First-principles data

ordered LaGa1.5Al1.5 in P-6m2, no. 187 by r²SCAN -> La 5d projected DOS at the Fermi level (states/eV per La atom) 0.46, La 4f projected DOS at the Fermi level (states/eV per La atom) 0.070, Ga 4s projected DOS at the Fermi level (states/eV per Ga atom) 0.018, Ga 4p projected DOS at the Fermi level (states/eV per Ga atom) 0.21, Al 3p projected DOS at the Fermi level (states/eV per Al atom) 0.21
TaV3Ni4 in Pmm2, no. 25 by MS0 -> average DOS within approximately ±0.2 eV of the Fermi level 0.689 states/eV per atom
MgRhZn in Amm2 by HSE06 -> lowest zone-centre optic mode frequency (negative when imaginary) 75.42 cm^-1
Rb2Li2CeTe4 in C2/m, no. 12 by r2SCAN+rVV10 -> formation energy relative to the convex hull 17 meV per atom, cohesive energy of the solid 3.49 eV per atom, mass density 4.60 g/cc, formation enthalpy with spin-orbit coupling -1.348 eV per atom
ScPdAu in I4mm, no. 107 by r²SCAN -> DOS at EF 0.54 per eV per atom
SrMoO4 in C2/m by r2SCAN shifted to the HSE06 gap -> refractive index at 589 nm in a direction 31° from the a axis 1.80, refractive index at 589 nm for light polarized along b 1.82, n (λ = 589 nm, E at 41° to c) 1.85; vs measured: SrMoO4 (I41/a): refractive index = 1.9064 (at 600 nm, in the basal plane, minimum deviation in a prism)
Hf2ZrPd4As4 in Pm, no. 6 by r²SCAN -> stiffness matrix element C44 55.1 GPa, stiffness matrix element C55 50.0 GPa, stiffness matrix element C66 71.5 GPa, stiffness matrix element C15 0.1 GPa, stiffness matrix element C25 2.8 GPa, stiffness matrix element C35 5.1 GPa
RbScC2S6 in R-3 by PBEsol (remark: doubtful) -> effective mass of electrons 0.71 m0
CaIn2SnO6 in R3, no. 146, at 300 K by r²SCAN -> lattice thermal conductivity κL 10 W m⁻¹ K⁻¹, lattice contribution to thermal conductivity in the isotopically pure limit 10 W m⁻¹ K⁻¹, κL at 100 nm grain size 5.4 W m⁻¹ K⁻¹, lattice thermal diffusivity 4.1 mm²/s, heat capacity at constant volume (Cv) 2.52 MJ/(m³ K), heat-capacity-weighted anharmonic phonon linewidth as a percentage of frequency 1.8
TaNbMo8 in P4/m, +1% biaxial strain in the (100) plane by r²SCAN -> average DOS within approximately ±0.2 eV of the Fermi level 0.466 states/eV per atom, elastic strain energy 3.477 meV per atom, mean in-plane stress (negative in compression) 3.729 GPa
Ga2TeSe4 in I4/m, +2% uniaxial strain along [001] by PBEsol -> reciprocal of the direction-averaged inverse hole effective mass 1.071 m0, elastic strain energy 2.279 meV per atom, uniaxial normal stress (compression negative) 1.583 GPa
Ag2GeTe2S in Cmc21, no. 36, point defect Te_Ge, in the growth that favours it most by r2SCAN+rVV10 with HSE06 band edges (remark: further charges may be stable) -> E_form at the VBM (q = 0) 0.77 eV